DFT results

Compound & Symmetry & experimental value & Functional & Result \\
\hline
hexagonal FeGe & #191 & FeGe (P213): Sommerfeld coefficient = 10.6 mJ/(mol K²) (at low temperatures, from the heat capacity, on single crystals) & PBEsol+DMFT & Sommerfeld coefficient γ 40.28 mJ/(mol K²) \\
AuNbTiZn & #47 & - & r2SCAN meta-GGA & energy above the convex hull 85 meV/atom; energy of cohesion 4.25 eV per atom; N(EF) 0.71 per eV per atom; bare Sommerfeld coefficient 6.72 mJ/(mol K²); crystal density 10.29 g/cm3; heat of formation with spin-orbit effects included -0.277 eV per atom \\
GaP & - & heat capacity = 44.2 J/(mol K) (300 K) & r2SCAN+rVV10, harmonic, at constant volume & r2SCAN harmonic phonon heat capacity at 298 K 43.2 J/(mol K) \\
AlNTi2 & #160 & AlNTi2 (MAX phase, P63/mmc): Sommerfeld coefficient = 5.92 mJ/(mol K²) (low-temperature heat capacity) & PBEsol+DMFT & Sommerfeld coefficient γ 5.128 mJ/(mol K²) \\
LaMnP2Rh & #119 & - & r2SCAN meta-GGA & energy above the convex hull 70 meV/atom; energy of cohesion 4.99 eV per atom; N(EF) 0.55 per eV per atom; bare Sommerfeld coefficient 6.50 mJ/(mol K²); crystal density 6.67 g/cm3 \\
GeIrSe & #29 & - & self-consistent phonons (a learned potential corrected by r2SCAN+rVV10, on DFT's structure as the potential relaxed it when warm) & σ^A (300 K, SCPH, r2SCAN-corrected MLIP, no zero-point motion) 0.30; static frequency of the softest cell-doubling mode at 300 K (SCPH, r2SCAN-corrected potential) 29 1/cm; static frequency of the lowest Γ-point optical phonon at 300 K from SCPH with an r2SCAN-corrected potential 63 1/cm; minimum static SCPH frequency in the supercell at 300 K with a machine-learned potential corrected to r2SCAN 29 1/cm; lattice vibrational entropy at T = 300 K (SCPH, ML force field corrected to r2SCAN) 105.3 J/(mol K); F_vib(300 K, SCPH, r2SCAN-corrected MLIP) -27.2 meV/atom \\
AlFeMn & #129 & - & PBEsol+DMFT & Sommerfeld coefficient γ 27.528 mJ/(mol K²) \\
Ba2Zn5Sn & Cmcm & - & r2SCAN meta-GGA & energy above the convex hull 114 meV/atom; energy of cohesion 2.13 eV per atom; N(EF) 0.59 per eV per atom; bare Sommerfeld coefficient 11.12 mJ/(mol K²); crystal density 6.00 g/cm3; heat of formation with spin-orbit effects included -0.296 eV per atom \\
SnSbP & C2/m & - & r2SCAN+rVV10 & energy above the convex hull 89 meV/atom; energy of cohesion 3.22 eV per atom; N(EF) 0.25 per eV per atom; bare Sommerfeld coefficient 1.77 mJ/(mol K²); crystal density 5.81 g/cm3; heat of formation with spin-orbit effects included 0.050 eV per atom \\
SrMg2(PO4)2 & P-3 & - & r2SCAN, harmonic, at constant volume & r2SCAN harmonic phonon heat capacity at 298 K 214 J/(mol K) \\
Ag3Au2Zn9 & #12 & - & r2SCAN meta-GGA & energy above the convex hull 66 meV/atom; energy of cohesion 2.11 eV per atom; N(EF) 0.23 per eV per atom; bare Sommerfeld coefficient 7.4 mJ/(mol K²); crystal density 9.78 g/cm3; heat of formation with spin-orbit effects included -0.064 eV per atom \\
CaPdPtSi2 & #119 & - & r2SCAN meta-GGA & energy above the convex hull 19 meV/atom; energy of cohesion 5.15 eV per atom; N(EF) 0.49 per eV per atom; bare Sommerfeld coefficient 5.80 mJ/(mol K²); crystal density 7.61 g/cm3; heat of formation with spin-orbit effects included -0.897 eV per atom \\